Formula & Symmetry & System & experiment & Functional & Remark & Result \\
\hline
CoIr$_3$ & No. 123 & - & - & r2SCAN & - & absorption of a small sphere in water (400 to 700 nm) 7.8 μm²/μm³; absorption of a small sphere in water (700 to 1350 nm) 2.0 μm²/μm³ \\
Co$_5$B$_2$P & No. 140 & neutral point defect V$_{Co}$, site 4c at 0 0 0, Co-rich & - & r2SCAN & - & formation energy 0.22 eV \\
Bi$_2$CrSe$_4$Cl & No. 12 & - & - & r2SCAN + SOC & - & orbital moments (spins along b, Cr) -0.026 μB \\
TiMo$_2$Al & No. 216 & - & - & r2SCAN & - & wavelength (dip in reflectance) 600 nm; reflectance (dip in reflectance) 51 % \\
CaGa$_2$SnO$_6$ & No. 148 & - & - & HSE06 & - & computed band gap 4.97 eV \\
Pd$_4$InSb$_{12}$ & No. 204 & - & - & r2SCAN+rVV10 & - & permittivity at 633 nm (ε1) -2.2; permittivity at 633 nm (ε2) 24 \\
Ru$_4$NiPd$_3$P$_4$ & No. 215 & - & - & SevenNet-0 (machine-learned potential) & - & bulk modulus 228 GPa \\
LiBaP & No. 194 & - & - & r2SCAN + SOC & - & undoped conductivity over relaxation time (a, 900 K) 0.0032 ×10¹⁸ per Ω m s; undoped conductivity over relaxation time (c, 900 K) 0.0026 ×10¹⁸ per Ω m s \\
Mn6CoIr & Cmmm & - & - & r2SCAN & - & bulk modulus 97 GPa \\
C4H8Cl2O & C2/c & - & - & r2SCAN + SOC & - & valence spin splitting 0.00 meV; valence spin splitting coefficient α 0.00 eV Å; conduction spin splitting 0.00 meV; conduction spin splitting coefficient α 0.00 eV Å \\
Fe3Al2Si3O12 & Ia-3d & - & formation enthalpy -5264.7 kJ/mol (almandine, 298 K) & LAK & - & formation energy -2.58 eV/atom \\
Hf$_2$MoB$_2$ & No. 127 & - & - & r2SCAN & - & electrons per atom (filled shells, Hf 5d) 2.9; band centre from the Fermi level (filled shells, Hf 5d) -2.27 eV; electrons per atom (filled shells, Mo 4d) 5.2; band centre from the Fermi level (filled shells, Mo 4d) -1.65 eV; electrons per atom (filled shells, B 2p) 2.6; band centre from the Fermi level (filled shells, B 2p) -2.72 eV \\
(014)-oriented Ti$_4$Ge$_3$Si surface & No. 11 & Ti$_4$Ge$_3$Si termination above Ti$_4$Ge$_3$Si & - & r2SCAN & - & surface energy 1.23 J/m2 \\
HgFeO$_3$ & No. 167 & - & - & r2SCAN & - & computed band gap 0.00 eV \\
BaSrAsBr & No. 160 & - & - & r2SCAN & - & lowest optical phonon at the zone centre (negative if imaginary) 55.63 cm⁻¹; mean lattice thermal conductivity at 300 K 1.223 W/(m K); lattice thermal conductivity across the c axis at 300 K 1.482 W/(m K); lattice thermal conductivity along the c axis at 300 K 0.704 W/(m K); mean lattice thermal conductivity at 300 K with a single isotope of each element 1.227 W/(m K) \\
Sr$_4$Pd$_2$Ga$_3$ & No. 12 & - & - & r2SCAN & metallic, and in good metals electrons carry most of the heat & bulk over shear modulus 2.13; longitudinal sound speed 3.40 km/s; transverse sound speed 1.83 km/s; mean sound speed 2.04 km/s; Debye temperature 201 K; minimum lattice thermal conductivity 0.43 W/(m K) \\
CaPtAs & No. 187 & neutral point defect Pt$_{As}$ (site 2 of 2), 36-atom cell, from the pure elements & - & r2SCAN & - & formation energy 1.71 eV \\
amorphous Al–Si–O–N (27.8 at.% Al, 15 at.% Si, 28.6 at.% O and 28.6 at.% N) & - & - & - & r2SCAN+rVV10 & a learned potential made the glass & Cahill-Pohl minimum thermal conductivity at 300 K 1.5 W/(m K); Cahill-Pohl minimum thermal conductivity at high temperature 2.1 W/(m K); longitudinal speed of sound 8.80 km/s; transverse speed of sound 4.98 km/s \\
Ge$_4$PbC$_3$ & No. 156 & - & - & LAK & doubtful: it includes the strain energy of another functional's geometry & formation energy 0.91 eV/atom \\
Fm-3m YB12(110) on F-43m SiC(110) & - & - & - & r2SCAN+rVV10 with HSE06 band edges & this method failed a lab check: a barrier's change between two metals on one substrate & electron barrier 0.24 eV; hole barrier 1.98 eV \\
Hf7Rh2B11 & Cmcm & - & - & r2SCAN & - & volume 11.1 Å³/atom \\
LaOBr (001) [P4/nmm] on a GaAs (100) [F-43m] substrate, lattice match 2 & - & - & - & r2SCAN+rVV10 & - & work of separation 0.373 J/m²; shortest distance across 3.07 Å; interface dipole -0.209 eV \\
erbium oxysulfide & No. 164 & - & density 8.16 g/cm³ (X-ray) & r2SCAN & 4f levels left out & energy above hull 0.0 meV/atom; density 8.38 g/cm³ \\
Si$_3$Ge$_7$ & No. 160 & - & - & PET-OMAD-S (machine-learned potential) & - & formation energy 0.01 eV/atom \\
elpasolite cesium silver bismuth bromide & - & - & Young's modulus 22.6 GPa, C11 44.52 GPa (single crystal, inelastic X-ray scattering), C12 17.6 GPa (by inelastic x-ray scattering, on a single crystal) & RPBE & - & isotropic shear modulus 3.54 GPa; isotropic Young's modulus 9.82 GPa; isotropic Poisson's ratio 0.385; elastic constant C11 16.3 GPa; elastic constant C12 13.2 GPa; elastic constant C13 13.2 GPa \\
Ba$_2$MnO$_3$ & No. 164 & - & - & HSE03 & - & largest spin moment on one atom 4.594 μB \\
MgB$_2$GeO$_6$ & No. 148 & at 8 GPa & - & TM & - & computed band gap 4.88 eV \\
Zr3TaFe8 & R3m & - & - & r2SCAN & - & field gradient Vzz (Ta) -1.26 ×10²¹ V/m²; field gradient's asymmetry (Ta) 0.00; quadrupole coupling size (Ta) 96.8 MHz; highest NQR line (Ta) 20.7 MHz \\
Sr$_2$Si$_2$Se$_5$ & No. 14 & - & - & r2SCAN+rVV10 & - & elastic constant (C11) 63.2 GPa; elastic constant (C12) 22.4 GPa; elastic constant (C13) 26.9 GPa; elastic constant (C22) 75.5 GPa; elastic constant (C23) 22.3 GPa; elastic constant (C33) 59.0 GPa \\
ZrTi$_2$Pt$_2$NiGe$_3$ & No. 44 & - & - & PBEsol & - & volume 17.0 Å³/atom \\
LaRhSn$_5$ & No. 123 & - & - & r2SCAN & - & colour CIELAB (L*) 84; colour CIELAB (a*) 0.00; colour CIELAB (b*) 2; colour CIELAB (C*) 2 \\
NiP$_2$S$_6$ & No. 5 & - & - & r2SCAN+rVV10 & - & mean phonon frequency (Ni) 219 cm-1; mean phonon frequency (P) 405 cm-1; mean phonon frequency (S) 246 cm-1 \\